Computed values

Formula  Symmetry  Functional  Volume [Å³ per atom]  lab value
monoclinic Ti₈VBi₂ intermetallic  C2/m  r2SCAN meta-GGA  18  -
cubic GePtSe  P2₁3  r2SCAN+rVV10  18  GePtSe (Pca21): volume 18.24 Å³/atom (diffraction)
triclinic strontium copper technetium oxide Sr₇Cu₄Tc₆O₂₁  P1̄  r2SCAN+U  13  -
orthorhombic Ti₃Ir₂Cu₂Al intermetallic  Pmm2  DFT (PBEsol)  14  -
HfPd2Au2  C2/m  r2SCAN meta-GGA  17  -
tetragonal Br₂ISbYb₃  P4/mmm  r2SCAN+rVV10  32  -
trigonal gallium rhenium oxide GaRe₂O₆  P3̄1m  r2SCAN meta-GGA  10  -
tetragonal iron silicide FeSi₂  I4/mmm  DFT (PBEsol)  11  FeSi2 (P4/mmm): volume 12.47 Å³/atom (diffraction)